DFT results

Y4Ta2Al3C3 in C2/c
functional: DFT (r2SCAN)
density of states at the Fermi level with spin-orbit coupling: 0.33 per eV per atom
cohesive energy per atom with spin-orbit coupling (SOC): 5.95 eV atom⁻¹

NbSeS4 in C2/c, no. 15
functional: rVV10
cell volume per atom: 23 Å^3/atom

alpha-polonium
functional: MS-B86bl
cell volume per atom: 36 Å^3/atom
experiment: volume 37.43 Å³/atom (283 K, diffraction)

Y5Mg in P-6m2, on the lattice of Ca5Mg
functional: DFT (r2SCAN)
average nearest-neighbour interatomic distance: 3.797 angstrom
average distance from the Y site to its 12 nearest neighbors: 3.840 angstrom

Ca2TaPt4Si3 in P-4m2
functional: hybrid DFT (HSE06)
density of states within about 0.2 eV of the Fermi energy: 0.471 states/eV per atom

tetragonal Mo3B2(100)/orthorhombic SrSn(010) stack
functional: r2SCAN+rVV10
work of separation: 1.99 J/m^2
shortest interatomic distance across the interface: 2.73 angstrom
contact potential difference: 2.46 eV

Sn(BF4)I in C2/m
functional: r2SCAN+rVV10
electron DOS effective mass: 1.9 m_0
effective DOS Nc (T = 300 K): 6.4e+19 per cm³
energy distance from the lowest conduction band to the next: 0.35 eV
hole effective mass mp*: 2.6 m_0
hole density-of-states effective mass: 5.6 m_0
effective density of states in the valence band at 300 K: 3.3e+20 per cm³

Na2SiSe3 in Cmc2_1, no. 36, -0.5% biaxial strain in the (001) plane
functional: hybrid DFT (HSE06)
cell volume per atom: 28 Å^3/atom

Ba2AsF7 in C2/c, no. 15
functional: hybrid DFT (HSE06)
calculated energy band gap: 7.0 eV

HgSnS in Cmcm, no. 63
functional: HSE06 + SOC
intrinsic Seebeck coefficient at 300 K with DOS scattering: 30 μV/K
intrinsic Seebeck coefficient at 600 K with DOS scattering: 32 μV/K
intrinsic Seebeck coefficient at 900 K with DOS scattering: 23 μV/K

Ag5TeSe2 in I4/mmm, no. 139
functional: r2SCAN+rVV10
density of states at the Fermi level with spin-orbit coupling: 0.52 per eV per atom

LiGaI4 (lithium tetraiodogallate) in P2_1/c, no. 14, (10-3) facet
functional: r2SCAN+rVV10
remark: perhaps lowered by a distortion
E_surf: 0.1 J/m^2

CaCrO2 in P4/mmm, no. 123
functional: DFT (r2SCAN)
remark: not the ground state
heat of formation: -2.5 eV atom⁻¹

Y4As3 in R-3m, at 4 GPa
functional: DFT (r2SCAN)
cell volume per atom: 25 Å^3/atom

MnU2N3 in Immm, no. 71, (001) facet, terminated by N over U
functional: DFT (r2SCAN)
direction-averaged surface stress (tensile positive): 4.9 N/m

TiZn2Si in P4/mmm, no. 123
functional: DFT (LDA)
calculated energy band gap: 0.0 eV